Formula & Symmetry & System & Theory & Remark & Magnetization M [Bohr magnetons per atom] & experimental value \\
\hline
K₂TlCu₂Cl₆ & #12 & - & r²SCAN+U+rVV10 & - & 0.09 & - \\
MgCr₂O₆ & #12 & - & r²SCAN+U & - & 0.00 & - \\
LiLuIr₂Sn₂ & #194 & - & GGA-PBEsol & - & 0.00 & - \\
zinc-blende MnTe & - & - & GGA-PBEsol & not the ground state & 2.42 & - \\
Mo₃WO₈ & #221 & - & DFT-LDA & doubtful: a missing or small moment may come from starting with too little spin, or none & 0.45 & - \\
LiMnP₄O₁₂ & #1 & - & r²SCAN+U & - & 0.00 & - \\
MgPuBr₄ & #10 & - & r²SCAN+rVV10 & - & 1.00 & - \\
AcCoSi & #198 & - & r²SCAN & - & 0.00 & - \\
V12GaGe3 & Pmmm & - & r²SCAN & - & 0.21 & - \\
Ba₂Sr₆MnTi₇O₂₄ & #35 & - & r²SCAN+U & - & 0.00 & - \\
FeCl₂ & #4 & - & r²SCAN+rVV10 & not the ground state & 0.00 & FeCl2 (R-3m): saturation moment per atom 1.467 μB (single crystal, in a saturating field, 4.2 K, saturation magnetisation above the metamagnetic transition) \\
Ra2Y2O5 & Pbam & - & r²SCAN & - & 0.00 & - \\
Sc₆Co₅Ni & #65 & - & r²SCAN & - & 0.14 & - \\
Hf₂Mn₂Si₂C & #12 & - & r²SCAN & - & 0.00 & - \\
Fr3MnCl5 & I4/mcm & - & r²SCAN+U+rVV10 & - & 0.56 & - \\
FeCo2Ga & Fm-3m & +0.8% biaxial strain in the (001) plane & GGA-PBEsol & - & 1.25 & unstrained FeCo2Ga (Fm-3m): saturation moment per atom 1.292 μB \\